Calculated properties

Task: estimate the a Pourbaix diagram (r2SCAN, with tabulated energies of ions and oxides) result for SbO₂ (space group P4₂/mnm, No. 136).
Answer: maximum Pourbaix decomposition energy at pH 2 from 0.9 to 1.5 V 0.49 eV atom⁻¹